r²SCAN run on rhombohedral AgAuZn6 [R-3] finished: λ_dip (reflectance) = 650 nm, dip reflectance = 65 %
r2SCAN+rVV10 with HSE06 band edges run on cubic IrP3 (100) on cubic NaCl (100) finished: VBM of IrP3 relative to NaCl = 2.70 eV, CBM of IrP3 relative to NaCl = -3.29 eV
r2SCAN+rVV10 run on monoclinic C6H3FeN2O5 [C2/c] finished: modulus of rigidity = 13.1 GPa, tensile modulus = 34.4 GPa, ν = 0.32, crystallographic density Dx = 2.33 g/cm^3, inverse volume compressibility = 20.3 GPa, universal anisotropic index = 16
HSE06 + SOC run on monoclinic Sr2AuP [P2_1/m], negative charge carriers (e⁻) finished: 300 K Seebeck coefficient when doped to 1e+18 carriers per cubic centimeter = -466 μV/K, 300 K Seebeck coefficient when doped to 1e+19 carriers per cubic centimeter = -270 μV/K, 300 K Seebeck coefficient when doped to 1e+20 carriers per cubic centimeter = -95 μV/K, 300 K Seebeck coefficient when doped to 1e+21 carriers per cubic centimeter = -43 μV/K
r2SCAN+rVV10 run on monoclinic AsP5 [Cm] finished: in-plane electron mass = 0.32 m0, m*_DOS (electrons) = 0.58 m0, effective density of states for electrons at T = 300 K = 1.1e+19 per cm³, energy offset of the second conduction band from the first = 0.73 eV, effective mass of holes = 0.41 m0, in-plane mh* = 0.39 m0
HSE run on rhombohedral ordered In0.5Ga0.5O [R-3m] (remark: without scattering by electrons, k-mesh untested; metallic, and in good metals electrons carry most of the heat; the lattice part leaves out scattering by electrons, so may be too high) finished: κL along a at 300 K (HSE06, BTE) = 20.80 W/(m·K), lattice thermal conductivity κb at 300 K from HSE06 BTE calculations = 20.80 W/(m·K), component of the lattice thermal conductivity tensor along c at 300 K (DFT-HSE06, BTE) = 12.12 W/(m·K), average lattice thermal conductivity without isotope scattering at 300 K from the Boltzmann transport equation using HSE06 = 18.00 W/(m·K), maximum directional lattice thermal conductivity κ_lat at T = 300 K (BTE with HSE06 force constants) = 20.80 W/(m·K)
r2SCAN+rVV10 run on orthorhombic MnTeBr [Pmmn] finished: manganese site moment = 4.03 μ_B, tellurium site moment = -0.21 μ_B, bromine site moment = 0.03 μ_B
HSE run on monoclinic ZrSSe [P2_1/m] finished: computed band gap = 1.28 eV [experiment: ZrSSe (alloy, P-3m1): band gap = 1.32 eV (optical absorption)]
r2SCAN+rVV10 run on triclinic GeVTe3 [P-1] finished: E_form = -0.31 eV atom⁻¹
rVV10 run on monoclinic ordered HfS1.2Se0.8 [C2/m], substitutional Sb on the Se site (SbSe) (site 1 of 2), site fraction 1/12 finished: substitution energy = 2.58 eV
r2SCAN with HSE06 band edges run on trigonal AlSnSbO6 [P-31c], substitutional Mn on the Sn site (MnSn), under the most favorable growth conditions for the defect (remark: further charges may be stable) finished: defect formation energy of the -1 charge state for EF at the valence band edge = 3.88 eV, defect formation energy of the -2 charge state for EF at the valence band edge = 7.40 eV
r2SCAN with HSE06 band edges run on rhombohedral In6TeO12 [R-3], O self-interstitial (O_{i}) finished: trap level Et − Ev (+/2+) = 0.75 eV, trap depth Ec − Et (+/2+) = 2.12 eV, trap level Et − Ev (0/+) = 1.22 eV, trap depth Ec − Et (0/+) = 1.65 eV, trap level Et − Ev (2−/0) = 2.66 eV
r2SCAN+D3(BJ)+SOC run on trigonal InGa5Sb6 [P3m1] finished: volume = 29.4 Å³/atom
r²SCAN run on orthorhombic ZrMo5 [Cmmm] finished: electron-phonon coupling parameter = 0.249, electron mean free path λ (300 K) = 15.90 nm
r²SCAN run on crystalline RuTc/a-HfSiO4 stack (remark: a learned potential made the glass) finished: vacuum WF of the gate electrode with the dielectric removed = 4.781 eV, unrelaxed Wad = 1.196 J/m2
vdW-DF2 run on trigonal Se finished: volume = 31.2 Å³/atom [experiment: volume = 26.10 Å³/atom (diffraction)]